{"formula": "Sr3Au2Zn", "sg": "No. 62", "xc": "DFT (r2SCAN)", "volume per atom [Å^3/atom]": 30.4}
{"formula": "NaCl-type radium oxide", "xc": "DFT (r2SCAN)", "volume per atom [Å^3/atom]": 23.5}
{"formula": "Cs4SrNp3O12", "sg": "Im-3m", "xc": "DFT (r2SCAN)", "volume per atom [Å^3/atom]": 17.4}
{"formula": "TiAu2Al", "sg": "No. 194", "xc": "DFT (PBEsol)", "volume per atom [Å^3/atom]": 17.0}
{"formula": "Y5Os4Si14", "sg": "No. 14", "xc": "DFT (r2SCAN)", "volume per atom [Å^3/atom]": 17.6}
{"formula": "LuSc5Se4P4", "sg": "No. 2", "xc": "DFT (PBEsol)", "volume per atom [Å^3/atom]": 21.6}
{"formula": "Pd12CuAu3", "sg": "P4/mmm", "xc": "DFT (r2SCAN)", "volume per atom [Å^3/atom]": 15.2}
{"formula": "Zr2VSi2", "sg": "No. 127", "xc": "DFT (PBEsol)", "volume per atom [Å^3/atom]": 16.6}
{"formula": "Sc16O23(O2)", "sg": "P1", "case": "no spin", "xc": "DFT (r2SCAN)", "volume per atom [Å^3/atom]": 11.8}
{"formula": "Ba4Ag3Sn", "sg": "No. 25", "xc": "DFT (r2SCAN)", "volume per atom [Å^3/atom]": 37.5}
{"formula": "PbCdSTe", "sg": "No. 160", "xc": "DFT (LDA)", "volume per atom [Å^3/atom]": 32.8}
{"formula": "ScAgTe2", "sg": "No. 113", "xc": "PET-OMAD-S (machine-learned potential)", "volume per atom [Å^3/atom]": 25.4}
{"formula": "CaPt3O6", "sg": "No. 65", "xc": "DFT (r2SCAN)", "volume per atom [Å^3/atom]": 11.9}
{"formula": "Y3N2S", "sg": "No. 164", "xc": "DFT (r2SCAN)", "volume per atom [Å^3/atom]": 16.7}
{"formula": "Zr6PdN", "sg": "No. 2", "xc": "DFT (r2SCAN)", "volume per atom [Å^3/atom]": 19.7}
{"formula": "ZrMn0.75V0.25P", "sg": "No. 62", "case": "disordered solid solution", "xc": "DFT (r2SCAN)", "volume per atom [Å^3/atom]": 15.1}
{"formula": "K5AgCl6", "sg": "No. 12", "xc": "r²SCAN+rVV10", "volume per atom [Å^3/atom]": 28.4}
{"formula": "Sc5AlN6", "sg": "No. 123", "xc": "DFT (r2SCAN)", "volume per atom [Å^3/atom]": 11.0}
{"formula": "MgCo4In", "sg": "No. 216", "xc": "DFT (r2SCAN)", "volume per atom [Å^3/atom]": 13.7}
{"formula": "TiNb2Te4Se2", "sg": "R3m", "xc": "r²SCAN+rVV10", "volume per atom [Å^3/atom]": 25.7}
{"formula": "Sr2ThLi2S5", "sg": "No. 12", "xc": "MACE-MPA-0 (machine-learned potential)", "volume per atom [Å^3/atom]": 23.5}
{"formula": "InSn2", "sg": "No. 139", "xc": "AM05", "remark": "doubtful: it relaxed to a cell whose proportions differ from the given one's by over 8%", "volume per atom [Å^3/atom]": 26.7}
{"formula": "FrK2I2Br", "sg": "No. 8", "xc": "TM", "volume per atom [Å^3/atom]": 44.7}
{"formula": "Cs2KLaCl6", "sg": "No. 225", "xc": "TPSS", "volume per atom [Å^3/atom]": 39.9}
{"formula": "La4In3", "sg": "No. 148", "xc": "DFT (r2SCAN)", "volume per atom [Å^3/atom]": 31.4}
{"formula": "PtSnS", "sg": "No. 29", "xc": "DFT (r2SCAN)", "volume per atom [Å^3/atom]": 19.5}
{"formula": "Nb2ZrSeTe5", "sg": "No. 156", "case": "(0001) biaxial strain, ε = -1.2%", "xc": "rev-vdW-DF2", "volume per atom [Å^3/atom]": 26.3}
{"formula": "eta-Ti3NiAl2O", "xc": "DFT (r2SCAN)", "volume per atom [Å^3/atom]": 12.9, "measured": "volume 13.16 Å³/atom (diffraction)"}
{"formula": "antifluorite Li2S", "sg": "Fm-3m", "xc": "PBEsol+D3(BJ)", "volume per atom [Å^3/atom]": 14.6, "measured": "volume 15.62 Å³/atom (diffraction)"}
{"formula": "ordered Ge0.5Si0.5C", "sg": "No. 187", "case": "1.5 GPa", "xc": "rev-vdW-DF2", "volume per atom [Å^3/atom]": 14.3}
{"formula": "Ba2Zn3In4Sn", "sg": "No. 115", "xc": "DFT (r2SCAN)", "volume per atom [Å^3/atom]": 26.7}
{"formula": "ordered W0.625Mo0.375", "sg": "No. 115", "xc": "WC", "volume per atom [Å^3/atom]": 15.9}